SevenNet-l3i5+D3(BJ) (machine-learned potential) predicts that O<sub>6</sub>PbSSr (P312) has a VRH shear modulus G of 40.10 GPa, an E<sub>Hill</sub> of 105.4 GPa, a stiffness matrix element C11 of 207.0 GPa, a stiffness matrix element C12 of 123.8 GPa, a stiffness matrix element C13 of 46.69 GPa and a stiffness matrix element C33 of 99.32 GPa.

r2SCAN meta-GGA predicts that TmNiGe3 (Cmmm) has a plasma frequency ω<sub>p</sub> of 4.3 eV, an rms Fermi velocity of 0.72 ×10⁶ m/s, a ħω_ln of 11 meV, a coupling-weighted RMS phonon energy of 14 meV, a λ⟨ω²⟩ of 100 meV² and a phonon energy at which the cumulative electron-phonon coupling λ(ω) reaches half its total of 12 meV.

r2SCAN meta-GGA predicts that FeNi<sub>5</sub>Rh<sub>4</sub> (C2/m) has an average volume per atom of 12.2 Å³ per atom.

r2SCAN meta-GGA gives filled skutterudite Fe<sub>4</sub>LaP<sub>12</sub> an average volume per atom of 14.0 Å³ per atom. As measured, it has a volume of 14.13 Å³/atom (diffraction).

HSE06 hybrid DFT gives SeTe<sub>2</sub>Y<sub>2</sub> (Ibam) a computed band gap of 0.39 eV.

r2SCAN meta-GGA predicts that PdRuY<sub>2</sub> (Fm-3m) has a plasma frequency ω<sub>p</sub> of 4.08 eV, an rms band velocity at the Fermi level of 5.65 ×10⁵ m/s and a figure of merit ρ<sub>0λ</sub> of 17.7 ×10⁻¹⁶ Ω m².

r2SCAN meta-GGA predicts that Cr<sub>2</sub>N<sub>8</sub>Sr<sub>3</sub> (R-3m) has an average volume per atom of 15.3 Å³ per atom.

BLYP gives O<sub>6</sub>RuTi<sub>2</sub> (P312) a density of states within about 0.2 eV of the Fermi energy of 0.391 states/eV per atom, a spin polarisation in the vicinity of the Fermi level of -56.46 % and a largest local magnetic moment (spin contribution) of 1.145 μB.

r2SCAN meta-GGA gives Cu<sub>4</sub>Sb<sub>2</sub>Sr (R-3m) a mean Bader charge on strontium atoms of 1.36 e, a mean Bader charge on copper atoms of 0.01 e and a mean Bader charge on antimony atoms of -0.71 e.

r2SCAN meta-GGA predicts that Cd<sub>3</sub>HgS<sub>4</sub> (P-43m) has a hole effective mass in the Fröhlich model of 0.73 m_e and a Fröhlich effective mass for electrons of 0.12 m_e.

r2SCAN meta-GGA gives Au<sub>2</sub>Se<sub>4</sub>SiZn (Pmn2<sub>1</sub>) (uniaxial strain ∥ [001]: -3%) an average volume per atom of 24.2 Å³ per atom.

r2SCAN meta-GGA gives BaNi<sub>2</sub>Sn<sub>2</sub> (P4/nmm) an average atomic basin volume of barium from Bader analysis of 25.2 Å^3, an average atomic basin volume of nickel from Bader analysis of 17.9 Å^3 and an average atomic basin volume of tin from Bader analysis of 25.0 Å^3.

rigid-ion Morse (force field) gives SnGeO4 (Cmmm) (1 + 1 superlattice) an average volume per atom of 10.6 Å³ per atom.

DFT (PBEsol) gives Mn4SnC2As (P-6m2) (remark: not the ground state) a lowest optical phonon frequency at Γ (imaginary shown as negative) of 83.98 cm-1.

r²SCAN+rVV10 gives RhCu7 (Fm-3m) (-2% biaxial strain in the (001) plane) a density of states within about 0.2 eV of the Fermi energy of 0.416 states/eV per atom, a strain energy of 4.957 meV per atom and a mean in-plane stress (negative in compression) of -3.653 GPa.

HSE06 hybrid DFT predicts that a germanium dopant on a nitrogen site (Ge<sub>N</sub>) (3-fold site) in CN<sub>4</sub>Si<sub>2</sub> (Pc) (1 of 16 replaced) has an average distance from the dopant site to its 3 nearest neighbors of 2.274 angstrom.

r²SCAN+rVV10 predicts that Pb<sub>3</sub>Se<sub>4</sub> (P2) has a net magnetic moment μ of 0.00 μ_B/atom.

r2SCAN meta-GGA predicts that CePt<sub>2</sub>Sn (P6<sub>3</sub>/mmc) has a computed band gap in the presence of spin-orbit coupling of 0.00 eV.

r2SCAN meta-GGA gives PbFCl-type praseodymium oxychloride (P4/nmm) (300 K) a median group velocity of heat-carrying phonons along the direction of lowest thermal conductivity of 1.7 km s⁻¹ and a median relaxation time of heat-carrying phonons along the lowest-κ direction of 9.5 ps.

r²SCAN shifted to the HSE06 gap gives AlNpO<sub>3</sub> (R-3c) a refractive index n (λ → ∞) of 2.13, an optical permittivity ε<sub>opt</sub> of 4.54, a real refractive index (589 nm) of 2.20, a long-wavelength Δn of 0.015, a birefringence at 589 nm of 0.024 and an Abbe value of 15.

DFT-LDA gives the (100) surface of AsCaK (P4/nmm) (slab thickness = 12.7 Å) (remark: doubtful: it includes the strain energy of another functional's geometry) a surface energy of 0.55 J m⁻².

BEEF-vdW predicts that the (100) surface of Li2BaGeO4 (I-42m) (10.8 Å film) has a surface electron affinity of 3.19 eV.

HSE06+SOC predicts that holes in AsGe<sub>3</sub>P<sub>2</sub> (C2/m) has a (PF/τ)_max (300 K) of 6.8 ×10¹⁰ W/(m K² s), a (PF/τ)_max (600 K) of 15 ×10¹⁰ W/(m K² s) and a (PF/τ)_max (900 K) of 22 ×10¹⁰ W/(m K² s).

r2SCAN meta-GGA predicts that the helium interstitial (He<sub>i</sub>) in α-quartz silica (P3<sub>2</sub>21) has a He binding energy (one added atom) of -0.52 eV and an excess volume of the cell with one added He atom over the pristine cell of 7.8 Å^3.

r²SCAN+SOC gives n-type conduction in K<sub>4</sub>P<sub>3</sub> (Cmcm) (remark: The undoped crystal's own electrons and holes change the coefficient by 10 μV/K or more up to 10²⁰ per cm³ at 300 K, up to 10²¹ at 600 K and up to 10²¹ at 900 K, and the second set's often at heavier doping and lower temperature too. Those values, of which some even have their sign reversed, hang on the overlap, and on giving electrons and holes the same relaxation time. r2SCAN can close a real gap. HSE06 gives these bands no gap) a Seebeck coefficient S at T = 600 K and doping concentration 1e+20 cm⁻³ of 3 μV/K and a Seebeck coefficient S at T = 600 K and doping concentration 1e+21 cm⁻³ of 6 μV/K.

HSE06 hybrid DFT gives Rb2KRhH6 (Fm-3m) a computed band gap of 4.45 eV.

DFT-LDA gives As<sub>2</sub>N<sub>2</sub>NiSnTh<sub>2</sub> (P-4m2) a density of states within about 0.2 eV of the Fermi energy of 0.250 states/eV per atom.

SevenNet-l3i5 (machine-learned potential) gives BiSZn<sub>2</sub> (R-3m) a bulk modulus B<sub>0</sub> of 54 GPa.

r2SCAN meta-GGA predicts that CdPb<sub>4</sub>Te<sub>5</sub> (I4/mmm) has an electron effective mass m* of 0.17 m_e.

r2SCAN meta-GGA gives Ni<sub>6</sub>Y<sub>3</sub>Zn<sub>5</sub> (Immm) a worst-axis ρ<sub>0λ</sub> of 19.0 ×10⁻¹⁶ Ω m².

r²SCAN+rVV10 and r²SCAN gives CuAuGa2Te4 (I-4) (remark: signs depend on the cell's orientation) a piezoelectric matrix element e<sub>14</sub> (stress-charge form) of 0.02 C m⁻², a piezoelectric matrix element e<sub>15</sub> (stress-charge form) of 0.07 C m⁻², a piezoelectric matrix element e<sub>31</sub> (stress-charge form) of 0.04 C m⁻² and a piezoelectric matrix element e<sub>36</sub> (stress-charge form) of 0.10 C m⁻².

r²SCAN+rVV10 gives Mn<sub>2</sub>RhTe<sub>6</sub> (P-31m) a zz component of the Te electric-field-gradient tensor in its principal axis system of 6.77 ×10²¹ V/m² and an EFG asymmetry (Te) of 0.82.